First-principles data

- LiFeAs2O7 (C2): r2SCAN+U energy above hull 0.0 meV/atom, density 4.19 g/cm³
- layered LiFe(SO4)(OH): r2SCAN+U (remark: One compound that might be among its lowest competing phases, Fe7S8 (from the Materials Project, space group P3_121, with 45 atoms in its primitive cell), went uncalculated, so the energy above the hull may be too low) energy above hull 0.0 meV/atom
- Bi2CdGeO6 (Pbcn): DFT-r2SCAN energy above hull 0.0 meV/atom, cohesive energy 4.15 eV/atom, density 7.74 g/cm³, formation energy with spin-orbit coupling -1.403 eV/atom
- CePtH5 (Imm2): DFT-r2SCAN energy above hull 0.0 meV/atom, cohesive energy 3.57 eV/atom, density 7.85 g/cm³, formation energy with spin-orbit coupling -0.521 eV/atom
- Tl3Cr2O8 (R-3m): r2SCAN+rVV10 energy above hull 28 meV/atom, cohesive energy 4.40 eV/atom, density 7.07 g/cm³, formation energy with spin-orbit coupling -1.481 eV/atom
- Ba4WN4Cl2 (P21/m): r2SCAN+rVV10 energy above hull 0.0 meV/atom, cohesive energy 5.26 eV/atom, density 5.24 g/cm³, formation energy with spin-orbit coupling -1.702 eV/atom
- CsCu(SO4)2 (P-1): DFT-r2SCAN energy above hull 30 meV/atom, cohesive energy 4.18 eV/atom, density 3.56 g/cm³
- LiBaScCl6 (P-31c): r2SCAN+rVV10 energy above hull 33 meV/atom, cohesive energy 4.34 eV/atom, density 2.74 g/cm³
- Li2HPO3·H2O (P21/c): r2SCAN+rVV10 energy above hull 18 meV/atom, cohesive energy 4.34 eV/atom, density 2.00 g/cm³
- Ag3TeI (R3): r2SCAN+rVV10 energy above hull 24 meV/atom, cohesive energy 2.82 eV/atom, density 7.32 g/cm³, formation energy with spin-orbit coupling -0.123 eV/atom
- RbHgF4 (C2/c): DFT-r2SCAN energy above hull 8 meV/atom, cohesive energy 2.70 eV/atom, density 5.52 g/cm³, formation energy with spin-orbit coupling -1.924 eV/atom
- Cs3RbTl2I6 (C2/m): r2SCAN+rVV10 energy above hull 37 meV/atom, cohesive energy 2.77 eV/atom, density 4.59 g/cm³, formation energy with spin-orbit coupling -1.353 eV/atom